DFT results

formula	symmetry	case	theory	calculated band gap [eV]	experimental value
CuCrTe4	P2/m, monoclinic	-	HSE06	0.00	-
Zr3SiSe	Cmcm	+2.4% biaxial strain in the (001) plane	r²SCAN	0.00	-
SrCaMg2Ag4	Pmm2	-1.2% biaxial strain in the (010) plane	HSE06	0.00	-
Zr2OsPdSb2	I-42d	-	r²SCAN	1.03	-
TcO(PO4)	P4/n, tetragonal	-	HSE06	2.57	-
ZnGaAlO4	Imma, orthorhombic	-	HSE06	5.11	-
Sc2FePtC	P4/mmm, tetragonal	-	HSE06	0.00	-
Ni2GaO4	Fd-3m, cubic	-	r2SCAN+U	0.00	-
LiAlSe2	Fdd2	-	DSH	4.67	LiAlSe2 (Pna21): band gap = 3.6 eV (powder, optical band gap)
Tl2TeO2F4	I4/m, tetragonal	-	mBJ	4.09	-
Cd4Be2STe5	P3m1	-	HSE06	1.40	-
Na3Sc2TiTe6	C2/m	-	HSE06	1.21	-